MgScPt2Ga2 (#164) by hybrid DFT (HSE06) => density of states within about 0.2 eV of the Fermi level 0.335 states/eV per atom
NiAl3 (#194), keeping the IrAl3 lattice by DFT (PBEsol) => density of states within about 0.2 eV of the Fermi level 0.545 states/eV per atom
Ti3Cu (#223), keeping the Ti3Pd lattice by OFR2 => density of states within about 0.2 eV of the Fermi level 1.238 states/eV per atom
MgAu5As (#123), keeping the MgPt5As lattice by DFT (LDA) (remark: doubtful) => density of states within about 0.2 eV of the Fermi level 0.259 states/eV per atom
AgNiTe2 (R-3m) by DFT (PBEsol) => density of states within about 0.2 eV of the Fermi level 0.580 states/eV per atom, mean Fermi velocity 6.190 10⁵ m/s, shear modulus (Hill average) 25.04 GPa, Young's modulus (Hill average) 68.24 GPa, elastic constant C11 116.4 GPa, elastic constant C12 53.50 GPa
PbMoF6 (R-3m), on the lattice of BaMoF6 by DFT (r2SCAN) (remark: doubtful: the run may have ended in a false, metastable or unconverged electronic or spin state) => density of states within about 0.2 eV of the Fermi level 0.757 states/eV per atom
Ag4In5, thin (100)-oriented layer, ~10 Å thick, outermost In replaced by Sn by DFT (PBEsol) => density of states within about 0.2 eV of the Fermi level 0.362 states/eV per atom
Nb5Fe (#123) by hybrid DFT (HSE06) => density of states within about 0.2 eV of the Fermi level 0.832 states/eV per atom, spin polarisation near the Fermi level 3.70 %, largest spin moment on one atom 2.845 μB
CaLa5 (#123) by DFT (PBEsol) => density of states within about 0.2 eV of the Fermi level 1.523 states/eV per atom, shear modulus (Hill average) 15.45 GPa, Young's modulus (Hill average) 38.51 GPa, elastic constant C11 51.42 GPa, elastic constant C12 3.64 GPa, elastic constant C13 19.52 GPa
Zn3ScS4 (#65), keeping the Mg3ScS4 lattice by vdW-DF-C09 => density of states within about 0.2 eV of the Fermi level 0.380 states/eV per atom
HfZrTa2Ge2 (#107), uniaxial [110] strain of -1% by hybrid DFT (HSE06) => density of states within about 0.2 eV of the Fermi level 0.326 states/eV per atom, energy relative to the unstrained cell 2.001 meV/atom, uniaxial stress, positive in tension -3.490 GPa
Ru2Si (#12), (001) surface, film thickness 10.8 Å by hybrid DFT (HSE06) => density of states within about 0.2 eV of the Fermi level 0.415 states/eV per atom
Ga4Se3S2 (#12) by DFT (PBEsol) => density of states within about 0.2 eV of the Fermi level 0.197 states/eV per atom, shear modulus (Hill average) 33.59 GPa, Young's modulus (Hill average) 84.05 GPa, Poisson's ratio (Hill average) 0.251, longitudinal speed of sound in a polycrystal 4.326 km/s, transverse speed of sound in a polycrystal 2.494 km/s
NbPt3 (#194) by hybrid DFT (HSE06) => density of states within about 0.2 eV of the Fermi level 0.406 states/eV per atom
NbFe2Al (#123) by MGGAC => density of states within about 0.2 eV of the Fermi level 0.241 states/eV per atom, mean Fermi velocity 2.915 10⁵ m/s
La2Pd2PSbO2 (#99), keeping the La2Pd2PAsO2 lattice by DFT (r2SCAN) => density of states within about 0.2 eV of the Fermi level 0.384 states/eV per atom
ScCo2Sn (#225), (001)-plane biaxial strain: +3% by r²SCAN+rVV10 => density of states within about 0.2 eV of the Fermi level 0.583 states/eV per atom, mean Fermi velocity 3.400 10⁵ m/s, spin polarisation near the Fermi level -6.18 %, largest spin moment on one atom 0.958 μB, energy relative to the unstrained cell 20.47 meV/atom, mean in-plane stress, positive in tension 7.046 GPa; vs experiment: unstrained ScCo2Sn (Fm-3m): ordered moment = 0.55 μB (for Co, magnetization at 5 K)
α-TiCr2 by WC => density of states within about 0.2 eV of the Fermi level 0.546 states/eV per atom
Au2CuIn2 (#12) by DFT (PBEsol) => density of states within about 0.2 eV of the Fermi level 0.297 states/eV per atom
Pt6AuMn (#225) by hybrid DFT (HSE06) (remark: not the ground state; doubtful) => density of states within about 0.2 eV of the Fermi level 0.516 states/eV per atom
Cu2AuZn3 (#123), keeping the Pt2AuZn3 lattice by DFT (LDA) => density of states within about 0.2 eV of the Fermi level 0.259 states/eV per atom
Ni4Pd3In3 (P2/m), on the lattice of Ni4Cu3In3 by rVV10 => density of states within about 0.2 eV of the Fermi level 0.645 states/eV per atom
AgHgCdSiS4 (I-4) by BLYP => density of states within about 0.2 eV of the Fermi level 0.529 states/eV per atom
LaTiO (#129) by DFT (r2SCAN) => density of states within about 0.2 eV of the Fermi level 0.728 states/eV per atom, spin polarisation near the Fermi level -32.20 %, largest spin moment on one atom 0.643 μB
Au4Ag2ZnCd (I4/mmm), +3% uniaxial strain along [110] by BLYP => density of states within about 0.2 eV of the Fermi level 0.292 states/eV per atom
RhPtGe2 (#31), (010) surface, film thickness 11.1 Å by HSE03 => density of states within about 0.2 eV of the Fermi level 0.467 states/eV per atom
MgVN2 (#166), (11-20) surface, film thickness 5.8 Å by DFT (PBEsol) => density of states within about 0.2 eV of the Fermi level 0.516 states/eV per atom, largest spin moment on one atom 0.000 μB
Hf2MoNi (P4/mmm), on the lattice of Hf2MoPd by SCAN => density of states within about 0.2 eV of the Fermi level 0.822 states/eV per atom, mean Fermi velocity 3.756 10⁵ m/s
Ti2TaW2Mo4 (#12), (100) surface, film thickness 12.7 Å by rVV10 => density of states within about 0.2 eV of the Fermi level 0.906 states/eV per atom
NbPdGe (#186), keeping the HfPdGe lattice by DFT (PBEsol) => density of states within about 0.2 eV of the Fermi level 0.937 states/eV per atom, Drude plasma energy (mean over directions) 2.300 eV, Drude plasma energy (in the basal plane) 1.754 eV, Drude plasma energy (along c) 3.118 eV, resistivity times mean free path, ρλ (mean over directions) 19.93 10⁻¹⁶ Ω m², resistivity times mean free path, ρλ (in the basal plane) 27.82 10⁻¹⁶ Ω m²
AsP3 (R3m) by DFT (LDA) => density of states within about 0.2 eV of the Fermi level 0.195 states/eV per atom, mean Fermi velocity 6.597 10⁵ m/s
PdCuSb2 (#164) by vdW-DF2 => density of states within about 0.2 eV of the Fermi level 0.433 states/eV per atom